Calculated properties

r²SCAN run on Y2Ir4Ge3Si (P-4m2) finished: mean atomic volume = 17.5 Å^3/atom
r²SCAN run on B2PAs (I-42d, tetragonal), -0.8% axial strain in the [001] direction finished: mean atomic volume = 12.6 Å^3/atom
r²SCAN run on Ta4Nb4Tc (I4/mmm, tetragonal) finished: mean atomic volume = 17.5 Å^3/atom
r²SCAN run on Ca2Rh3As4 (Fmmm, orthorhombic) finished: mean atomic volume = 19.4 Å^3/atom
LAK run on LiZrPtGa (F-43m) finished: mean atomic volume = 16.1 Å^3/atom
PET-OMat-S+D3(BJ) (machine-learned potential) run on ZrSnS2Se2 (P-3m1) finished: mean atomic volume = 23.7 Å^3/atom
HSE06 run on V3Au5 (Amm2, orthorhombic) (remark: doubtful) finished: mean atomic volume = 17.3 Å^3/atom
r²SCAN run on K2HfGe2O7 (C2/c, monoclinic) finished: mean atomic volume = 14.3 Å^3/atom
r2SCAN+rVV10 run on BaGeF4 (P4/nmm, tetragonal) finished: mean atomic volume = 15.4 Å^3/atom
r²SCAN run on NiPd14Te (Amm2, orthorhombic) finished: mean atomic volume = 15.1 Å^3/atom
r²SCAN run on HfS (P63mc, hexagonal) finished: mean atomic volume = 20.8 Å^3/atom
PBEsol run on NaP3O8 (C2/m, monoclinic), -1% axial strain in the [001] direction finished: mean atomic volume = 11.2 Å^3/atom
r²SCAN run on YZr2Ru (Immm) finished: mean atomic volume = 22.1 Å^3/atom
HSE06 run on La3Zn2Ga (P4/mmm, tetragonal), (100) biaxial strain, ε = -1.5% finished: mean atomic volume = 26.7 Å^3/atom
r²SCAN run on Rb3MnH5 (I4/mcm, tetragonal) finished: mean atomic volume = 20.9 Å^3/atom
r2SCAN+rVV10 run on Ra2OIF (C2/m, monoclinic) finished: mean atomic volume = 30.7 Å^3/atom
PBEsol run on BaCd2Sb2 (Fmmm, orthorhombic) finished: mean atomic volume = 29.6 Å^3/atom
r²SCAN run on Hf8Ni (I4/mmm, tetragonal) finished: mean atomic volume = 20.6 Å^3/atom
PBEsol run on AgMnSi (P4/nmm, tetragonal) finished: mean atomic volume = 14.4 Å^3/atom
r²SCAN run on Sr2YPt4Zn3 (P-4m2, tetragonal) finished: mean atomic volume = 21.0 Å^3/atom
HSE12s run on Pd2Ni4ZnCd5 (I4/mmm) finished: mean atomic volume = 15.1 Å^3/atom
SCAN+rVV10 run on SrPtO3 (Cmcm, orthorhombic) finished: mean atomic volume = 12.3 Å^3/atom
r2SCAN+rVV10 run on Ba4Se3Cl (I4/mmm, tetragonal) finished: mean atomic volume = 34.7 Å^3/atom
r²SCAN run on Pd2AuCoSn4 (P-3m1, trigonal) finished: mean atomic volume = 19.8 Å^3/atom
PET-OMat-S+D3(BJ) (machine-learned potential) run on Kr (Fm-3m, cubic), at 4 GPa finished: mean atomic volume = 34.9 Å^3/atom
PET-MAD-S 1.6 (machine-learned potential) run on Sc3InAlN5 (R3m), +0.75% biaxial strain in the (10-10) plane finished: mean atomic volume = 11.1 Å^3/atom
r²SCAN run on VMo2S4 (C2/m) finished: mean atomic volume = 16.5 Å^3/atom; vs experimental value: volume = 16.03 Å³/atom (diffraction)
r2SCAN+U run on Rb2Cu3PdF12 (R-3m, rhombohedral) finished: mean atomic volume = 15.5 Å^3/atom
PBEsol run on Ti2Bi (I4/mmm, tetragonal), (100) biaxial strain, ε = +1% finished: mean atomic volume = 19.8 Å^3/atom
r2SCAN+rVV10 run on BaCdZnAs2 (Cmme, orthorhombic) finished: mean atomic volume = 24.4 Å^3/atom
HSE06 run on MgTi3Ir4 (R-3m, rhombohedral) finished: mean atomic volume = 14.8 Å^3/atom
r²SCAN run on Li2PtGe2 (Immm) finished: mean atomic volume = 17.2 Å^3/atom